DFT results

formula, symmetry, case, functional, remark, result, experiment
La2Au3GaAl4, No. 115, -, r2SCAN meta-GGA, -, density of states within about 0.4 eV of the Fermi level 0.400 states/eV per atom, -
Au3Ag, No. 25, -, r2SCAN+SOC, -, density of states within about 0.4 eV of the Fermi level 0.265 states/eV per atom, -
Ruddlesden–Popper Sr2LaMn2O7, -, -, HSE06 hybrid DFT, -, density of states within about 0.4 eV of the Fermi level 0.044 states/eV per atom; spin polarisation near the Fermi level 100 %; largest spin moment on one atom 3.208 μB, "ordered moment 2.63 μB (bilayer Ruddlesden-Popper, tetragonal, type-A AFM, for Mn, 20 K, single crystal neutron diffraction)"
La2CuIn7, P4mm, "neutral In vacancy (site 3 of 5), 30-atom cell", optB88-vdW, -, density of states within about 0.4 eV of the Fermi level 0.433 states/eV per atom, -
Ru5Si3, No. 55, "Sb at the Si position (8-fold site), 1 in 12", HSE06 hybrid DFT, -, density of states within about 0.4 eV of the Fermi level 0.416 states/eV per atom, -
MgCoZn11, No. 2, "neutral Zn vacancy (next to 1 Co, 2 Mg and 9 Zn), 26-atom cell", DFT (PBEsol), -, density of states within about 0.4 eV of the Fermi level 0.346 states/eV per atom, -
Pd6Ag5Sn, No. 10, -, HISS, -, density of states within about 0.4 eV of the Fermi level 0.192 states/eV per atom, -
ordered Zr0.75Ti0.25Sb, No. 164, -, HSE06 hybrid DFT, -, density of states within about 0.4 eV of the Fermi level 0.434 states/eV per atom, -
AuAg2Sn3, No. 194, on the lattice of AuCu2Sn3, DFT-LDA, -, density of states within about 0.4 eV of the Fermi level 0.307 states/eV per atom, -
FeCo2PtNi4, No. 47, -, AM05, -, density of states within about 0.4 eV of the Fermi level 1.180 states/eV per atom; spin polarisation near the Fermi level -56.07 %; largest spin moment on one atom 2.657 μB, -
Ni5AsTeSe, No. 63, -, r2SCAN+D3(BJ), -, density of states within about 0.4 eV of the Fermi level 0.695 states/eV per atom; energy of mixing from Ni5AsTe2 and Ni5AsSe2 in the I4/mmm structure 1.226 meV/atom, -
La6RuNi4Al3Sn, P-6m2, "neutral Ru-on-Al antisite, 30-atom cell", DFT (PBEsol), "doubtful: the average over energy may be far from the value at the Fermi level itself, and can even change the other way", density of states within about 0.4 eV of the Fermi level 0.855 states/eV per atom, -
Sr4GaSi3, Pmm2, "Ge substituting for Si (site 1 of 3), 1 in 12", AM05, -, density of states within about 0.4 eV of the Fermi level 0.417 states/eV per atom, -